Computed values

Compound & Space group & Case & measured & Functional & Remark & Result \\
\hline
trigonal Mg₅PbBi₂ & P-3m1 & compare: mixture & - & PBE against the same mixture & - & ΔE_PBE vs. competing-phase mixture 19 meV per atom \\
trigonal AgCuTi & P3m1 & - & - & DFT-PBEsol & - & E_form 0.10 eV per atom \\
hexagonal KAs₄O₆Br & P6/mmm & - & - & DFT-HSE06 & - & computed VBM–CBM gap 4.23 eV \\
tetragonal CrZrO₅ & P4/n & - & - & r2SCAN+rVV10 & - & E_form -2.54 eV per atom \\
monoclinic AgCu₃S₂ & P2₁ & - & - & a learned potential, at 300 K with vibrations, on a structure that the potential relaxed and DFT didn't & - & V(300 K) from an ML potential including phonons 16.05 Å3/atom \\
tetragonal LiLuO₂ & I4₁/amd & - & - & rev-vdW-DF2 & - & net spin moment 0.00 μB per atom \\
B3 zinc monoxide & - & - & ZnO (phase not stated): electron mass = 0.24 m_e (single crystal, bare mass, above LO phonon frequency, Faraday effect) & DFT-r2SCAN & - & conduction-band effective mass 0.18 m_e \\
orthorhombic UZr₂C₃ & Immm & - & - & DFT-r2SCAN & - & cell volume per atom 13.8 Å3/atom \\
rhombohedral Sr₃Er₂O₆ & R-3c & - & - & DFT-HSE06 & - & density 6.68 g cm⁻³; E_hull (compound itself excluded from the hull) 102 meV per atom \\
orthorhombic KLi₃Br₄ & Pmn2₁ & - & - & r2SCAN+rVV10 & - & density 2.82 g cm⁻³; energy of cohesion 3.21 eV per atom \\
orthorhombic NbWMo₂S₈ & Pmm2 & neutral Nb-on-Mo antisite defect (site 1 of 2), 24-atom cell & - & PBE+D3(BJ) & - & average outward displacement of the defect's nearest neighbors 0.030 Å; largest host-atom relaxation distance 0.032 Å \\
tetragonal AcZn₂GeSi & I4mm & - & - & DFT (LDA) & - & density 7.93 g cm⁻³; D(E_F) 0.37 per eV per atom \\
AuIn2 & Fm-3m & +2% biaxial strain in the (111) plane & unstrained AuIn2 (Fm-3m): resistivity = 6.3 μΩ cm (273 K) & DFT-PBEsol & - & wavenumber of the lowest-lying optical phonon at the Brillouin zone centre (negative if imaginary) 109.1 cm⁻¹; phonon contribution to the basal-plane electrical resistivity at 300 K 8.249 micro-ohm cm; phonon-limited resistivity along the c axis at 300 K 8.320 micro-ohm cm; electron-phonon coupling constant λ 0.417; electron MFP at 300 K 14.62 nm \\
hexagonal La2O3 & P-3m1 & at 5 GPa & La2O3 (P-3m1) at ambient pressure: highest zone-centre phonon = 408 cm⁻¹ (single crystal, Raman spectroscopy) & DFT-PBEsol & without LO-TO splitting & ω_max(Γ) 453 cm⁻¹ \\
monoclinic In₃SnCl₅ & Pc & - & - & r2SCAN+rVV10 & - & E_form -1.03 eV per atom \\
tetragonal Tl₂HgSnTe₄ & I-42m & - & - & r2SCAN+rVV10 & - & E_form -0.29 eV per atom \\